Calculated properties

Ba₄InSbO₈ [Cmmm, orthorhombic]
functional: hybrid DFT (HSE06)
theoretical minimum vertical gap between the valence and conduction bands: 4.30 eV
theoretical SOC-corrected band gap: 4.22 eV
theoretical minimum vertical band gap in the presence of SOC: 4.30 eV

Ni₅Al [Cmmm, orthorhombic]
functional: DFT-PBEsol
mean atomic volume: 10.7 A^3/atom

Mn₄Co₃Ru [Pmmm, orthorhombic]
functional: r2SCAN with spin–orbit coupling
spin magnetization: 1.86 T

Rb₄AmO₄ [C2/m, monoclinic]
functional: DFT (r2SCAN)
net magnetic moment μ: 0.56 μB per atom

CuAlBrCl₃ [P1, triclinic]
functional: hybrid DFT (HSE06)
theoretical minimum vertical gap between the valence and conduction bands: 4.57 eV
theoretical SOC-corrected band gap: 4.48 eV
expt.: CuAlBrCl3 (alloy, P-42c): optical gap = 4.39 eV (diffuse reflectance onset)

YbCu₂Ge₂ [I4/mmm, tetragonal]
functional: DFT (r2SCAN)
spectral reflectance R(λ) at 450 nm: 40 %
spectral reflectance R(λ) at 550 nm: 45 %
spectral reflectance R(λ) at 633 nm: 44 %
spectral reflectance R(λ) at 650 nm: 44 %

Hf₃SiO₈ [P-43m, cubic]
functional: DFT (r2SCAN)
∂Eg/∂p: 18.1 meV/GPa
theoretical change in band gap per unit volumetric strain: -4.59 eV
theoretical dE_g^dir/d ln V: -4.72 eV
bulk modulus −V(∂P/∂V): 253 GPa

Nb₄V₂Mo₃ [P-3m1, trigonal], +1% isotropic strain within the (0001) plane
functional: SevenNet-l3i5 (machine-learned potential)
mean atomic volume: 16.5 A^3/atom

KLuP₂O₇ [P2₁/c, monoclinic], temp. 300 K
functional: DFT (r2SCAN)
κL at 100 nm grain size: 0.73 W/m·K
CV: 1.85 MJ/(m³ K)

B₂CS [I-42d, tetragonal], boron self-interstitial (Bᵢ), at the chemical potential limit most favorable to the defect
functional: r2SCAN with HSE06 band edges
remark: further charges may be stable
formation energy at the VBM for charge state -1: 8.35 eV

ZrPt4Al3 [R-3m]
functional: DFT (r2SCAN)
principal EFG component Vzz at the Zr site: -2.88 ×10²¹ V/m²
η of the EFG at Zr: 0.00
modulus of the zirconium nuclear quadrupole coupling e²Qq/h: 12.3 MHz
frequency of the uppermost Zr NQR line: 3.68 MHz

AgBi₂Se₃Cl [P2₁/m, monoclinic]
functional: HSE06 with spin–orbit coupling
intrinsic σ/τ along the most conductive axis at 600 K: 0.0051 ×10¹⁸ per Ω m s
intrinsic σ/τ along the most conductive axis at 900 K: 0.13 ×10¹⁸ per Ω m s
σ2/τ (undoped, 600 K): 0.0030 ×10¹⁸ per Ω m s
σ2/τ (undoped, 900 K): 0.084 ×10¹⁸ per Ω m s
smallest principal value of intrinsic σ/τ at 600 K: 0.0025 ×10¹⁸ per Ω m s
smallest principal value of intrinsic σ/τ at 900 K: 0.061 ×10¹⁸ per Ω m s

AsS₂ [C2/m, monoclinic]
functional: DFT (r2SCAN)
interlayer sliding barrier: 1.27 meV/Å²
barrier height for layer gliding (at the higher-barrier gap where there are two): 1.27 meV/Å²

Sr₂Ta₂O₇ (010)/InP (100) interface
functional: r2SCAN+rVV10
ideal work of separation: 0.73 J m-2
minimum interfacial distance: 2.26 Å
dipole-induced potential shift at the interface: -0.34 eV

Mg₃Cu₂ [P4/mbm, tetragonal]
functional: DFT (r2SCAN)
energy width ΔE of the hyperbolic window: 0.00 eV
⟨ε2^inter⟩ (800–2500 nm): 67

Na₄Li₅(BO₃)₃ [C2/c, monoclinic]
functional: DFT (r2SCAN)
rms vibrational amplitude of B in the a direction at 298 K: 0.085 Å
B rms displacement from equilibrium along b, ⟨u_b²⟩^(1/2), at 298 K: 0.086 Å
298 K rms displacement ⟨u_c²⟩^(1/2) of boron atoms: 0.083 Å
rms vibrational amplitude of O in the a direction at 298 K: 0.106 Å
O rms displacement from equilibrium along b, ⟨u_b²⟩^(1/2), at 298 K: 0.103 Å
298 K rms displacement ⟨u_c²⟩^(1/2) of oxygen atoms: 0.099 Å